Task: estimate the r2SCAN result for the titanium vanadium gold carbide Ti2VAuC [P4/mmm, No. 123].
Answer: ΔE_f -0.63 eV atom⁻¹

Task: estimate the r2SCAN+rVV10 result for Cs3CeY2Te6 [C2/m].
Answer: ΔE_f -1.67 eV atom⁻¹

Task: estimate the r2SCAN result for CuZn2TeO6 [P21/c, No. 14].
Answer: ΔE_f -1.24 eV atom⁻¹

Task: estimate the r2SCAN result for the samarium manganese gallium sulfide Sm3MnGaS7 [P63, No. 173].
Answer: ΔE_f -1.88 eV atom⁻¹

Task: estimate the r2SCAN+U result for Mg3Mn3O4(BO3)2 [P1].
Answer: ΔE_f -2.60 eV atom⁻¹

Task: estimate the rev-vdW-DF2 result for Ge2BiGaTe5 [Cm, No. 8].
Answer: ΔE_f -0.11 eV atom⁻¹

Task: estimate the MACE-MPA-0 (machine-learned potential) result for AgInTeSe [P1] (P1 order with 58% unlike pairs).
Answer: ΔE_f -0.38 eV atom⁻¹

Q: What does PET-MAD-S 1.6 (machine-learned potential) give for Bi8Pd3Rh [C2/m]?
A: The ΔE_f is -0.15 eV atom⁻¹.

Q: What does r2SCAN give for the Ta-Ni compound TaNi5 [F-43m, No. 216]?
A: The ΔE_f is -0.21 eV atom⁻¹.

Q: What does r2SCAN give for the Ba-Rh-Au compound Ba8RhAu4 [R-3m, No. 166]?
A: The ΔE_f is -0.53 eV atom⁻¹.

Task: estimate the r2SCAN result for the yttrium rhodium platinum boride YRh2PtB [P4/mmm, No. 123].
Answer: ΔE_f -0.90 eV atom⁻¹

Task: estimate the PBEsol result for MnRu2As [Fm-3m].
Answer: ΔE_f -0.10 eV atom⁻¹

Task: estimate the LDA result for the Ti-Ta-Pt-Al compound TiTaPtAl3 [Amm2, No. 38].
Answer: ΔE_f -0.56 eV atom⁻¹

Task: estimate the r2SCAN result for the vanadium molybdenum phosphide VMoP2 [Pmc21, No. 26].
Answer: ΔE_f -0.76 eV atom⁻¹

Q: What does PET-OMat (a learned potential that was trained on PBE), at its own relaxed structure and not DFT's give for D023 hafnium trialuminide [I4/mmm, No. 139]?
A: The ΔE_f is -0.38 eV atom⁻¹.
In experiments on it, the formation enthalpy is -148 kJ/mol (at 300 K, by direct drop calorimetry).

Task: estimate the r2SCAN+rVV10 result for Zn4GeTe5 [I-4].
Answer: ΔE_f -0.34 eV atom⁻¹

Task: estimate the vdW-DF-C09 result for Ti5In [Cmmm] (remark: doubtful: it includes the strain energy of another functional's geometry).
Answer: ΔE_f -0.09 eV atom⁻¹

Task: estimate the r2SCAN result for the platinum gold antimonide Pt12AuSb3 [P4/mmm, No. 123].
Answer: ΔE_f -0.13 eV atom⁻¹

Task: estimate the r2SCAN+U result for the manganese iron gallium oxide MnFeGaO4 [Imma, No. 74].
Answer: ΔE_f -1.92 eV atom⁻¹

Q: What does r2SCAN give for Heusler Pd2TiIn?
A: The ΔE_f is -0.62 eV atom⁻¹.

Task: estimate the r2SCAN result for the platinum nickel oxide PtNi3O6 [R3, No. 146].
Answer: ΔE_f -0.96 eV atom⁻¹

Task: estimate the r2SCAN result for TlGe2PTe4 [Cmmm, No. 65].
Answer: ΔE_f 0.03 eV atom⁻¹

Task: estimate the r2SCAN result for the Y-Cu-In compound YCu4In [F-43m, No. 216].
Answer: ΔE_f -0.30 eV atom⁻¹

Q: What does r2SCAN give for the silver mercury fluoride AgHg4F10 [C2/m, No. 12]?
A: The ΔE_f is -1.54 eV atom⁻¹.